Calculated properties

| Compound | Space group | Case | Functional | Remark | Result | measured |
|---|---|---|---|---|---|---|
| rhombohedral COSe | R3m | at 1 GPa | r2SCAN+D3(BJ) | - | calculated direct band gap 4.266 eV | - |
| BaLuO6Br | P312 | - | B3LYP | - | calculated direct band gap 3.175 eV | - |
| tetragonal Hf2SnGeO8 | I-4m2 | - | r²SCAN | - | calculated direct band gap 3.904 eV | - |
| trigonal Pb2SeTe | P3m1 | - | evGW0@r2SCAN | - | calculated direct band gap 1.484 eV | PbSe0.5Te0.5 (alloy, Fm-3m): band gap = 0.3 eV (300 K, optical gap) |
| CsRbPb2STe2 | Cm | +3.6% shear strain between [001] and [010] | HSE06 | - | calculated direct band gap 1.789 eV | - |
| hexagonal BaCdBO3F | P-6 | on the lattice of BaZnBO3F | r2SCAN0 | - | calculated direct band gap 6.485 eV | - |
| Ba2CdSb2 | Cmc21 | - | HSE06 | - | calculated direct band gap 1.050 eV | - |
| cubic Mg2FeH6 | Fm-3m | +2.25% shear strain between [110] and [001] | PBE0 | - | calculated direct band gap 4.653 eV | - |
| tetragonal MgCdGe2As4 | I-4 | - | r²SCAN | - | calculated direct band gap 0.724 eV | - |
| monoclinic CuZrPO5 | C2/c | - | mBJ | - | calculated direct band gap 1.623 eV | - |
| beta-Al2TiO5 | - | +2% uniaxial strain along [001], other dimensions held | HISS | - | calculated direct band gap 5.803 eV | - |
| tetragonal AgLiZnGeTe4 | I-4 | - | LDA | doubtful: the gap is so narrow that the bands may be crossed or inverted | calculated direct band gap 0.032 eV | - |
| tetragonal BaWO4 | - | -2% biaxial strain in the (100) plane | HSE06 | - | calculated direct band gap 6.313 eV; total energy per atom referenced to zero strain 3.811 meV/atom; average of the two in-plane principal stresses (tension taken as positive) -1.602 GPa | - |
| monoclinic Pb2YNbO6 | C2/m | +2.4% biaxial strain in the (001) plane, other dimensions held | r²SCAN | - | calculated direct band gap 2.674 eV | - |
| monoclinic YNaO2 | C2/m | - | B1WC | - | calculated direct band gap 5.812 eV | - |
| monoclinic CaSbO2Cl | P21/m | +2% biaxial strain in the (001) plane | evGW@r2SCAN | - | calculated direct band gap 6.077 eV | - |